DFT results

Q: What does vdW-DF2 give for γ′-Ni3Al [Pm-3m]?
A: The net spin moment is 0.17 Bohr magnetons per atom.
In the lab, it shows a saturation moment per atom of 0.0575 μB (L12).

Task: estimate the DFT (r2SCAN) result for the rubidium iridium oxide Rb3IrO4 [I4/mmm].
Answer: net spin moment 0.00 Bohr magnetons per atom

Task: estimate the DFT (r2SCAN) result for the gadolinium iron aluminum sulfide Gd3FeAlS7 [P63].
Answer: net spin moment 0.58 Bohr magnetons per atom

Task: estimate the v2-sregTM result for intermetallic Co3CuAl2 [P3m1] (at 4.5 GPa).
Answer: net spin moment 0.65 Bohr magnetons per atom

Q: What does hybrid DFT (HSE06) give for the terbium platinum carbide TbPtC2 [Amm2] (+1% uniaxial strain along [100])?
A: The net spin moment is 1.54 Bohr magnetons per atom.

Q: What does r²SCAN+rVV10 give for the thallium silver neptunium bromide TlAgNpBr6 [P-31c]?
A: The net spin moment is 0.33 Bohr magnetons per atom.

Task: estimate the DFT-PBEsol result for Mo3Se2S2 [C2/m] (on the lattice of Bi3Se2S2).
Answer: net spin moment 1.42 Bohr magnetons per atom

Q: What does r²SCAN+U give for CaMnSi2O6 [C2/c]?
A: The net spin moment is 0.00 Bohr magnetons per atom.

Q: What does r²SCAN+rVV10 give for the iron zirconium chloride FeZr6Cl15 [Im-3m]?
A: The net spin moment is 0.05 Bohr magnetons per atom.

Q: What does hybrid DFT (HSE06) give for CoB2SnO6 [R-3]?
A: The net spin moment is 0.30 Bohr magnetons per atom.
Measurements on CoB2SnO6 (R-3) find a saturation moment per atom of 0.213 μB (powder, in a saturating field, 1.8 K, saturation magnetization in fields up to 14 T).

Q: What does r²SCAN+U give for the chromium vanadium oxide CrVO4 [P2/c]?
A: The net spin moment is 0.00 Bohr magnetons per atom.

Q: What does DFT (LDA) give for intermetallic Ti3Cu2In3 [P-62m]?
A: The net spin moment is 0.00 Bohr magnetons per atom.

Task: estimate the PBE+D3 result for C15 NbCr2 [Fd-3m].
Answer: net spin moment 0.00 Bohr magnetons per atom

Q: What does DFT (r2SCAN) give for the barium hafnium arsenide Ba4HfAs4 [P-43n]?
A: The net spin moment is 0.00 Bohr magnetons per atom.

Task: estimate the DFT (r2SCAN) result for YP2O7 [Pa-3].
Answer: net spin moment 0.10 Bohr magnetons per atom

Q: What does r²SCAN+rVV10 give for the yttrium cobalt gallium telluride YCoGaTe5 [P4/nmm] (remark: the magnetic order is undecided)?
A: The net spin moment is 0.00 Bohr magnetons per atom.

Q: What does rev-vdW-DF2 give for Na2N [P4/nmm]?
A: The net spin moment is 0.00 Bohr magnetons per atom.

Task: estimate the DFT (r2SCAN) result for CaZnHf2N4 [Pm].
Answer: net spin moment 0.00 Bohr magnetons per atom

Q: What does DFT (r2SCAN) give for the niobium manganese boride Nb2MnB2 [P4/mbm]?
A: The net spin moment is 0.00 Bohr magnetons per atom.

Task: estimate the DFT (r2SCAN) result for intermetallic SrRh2Cu3 [Cmcm].
Answer: net spin moment 0.00 Bohr magnetons per atom

Q: What does DFT-PBEsol give for MnFeB [P63mc]?
A: The net spin moment is 0.00 Bohr magnetons per atom.

Q: What does DFT (r2SCAN) give for intermetallic Zr6ZnGa2 [P-62m]?
A: The net spin moment is 0.00 Bohr magnetons per atom.

Q: What does DFT (r2SCAN) give for the sodium gallium telluride NaGaTe2 [Pna21]?
A: The net spin moment is 0.00 Bohr magnetons per atom.

Q: What does LDA (VWN) give for intermetallic Co2PtPd [P4/mmm] (spins alternating (100) planes)?
A: The net spin moment is 0.00 Bohr magnetons per atom.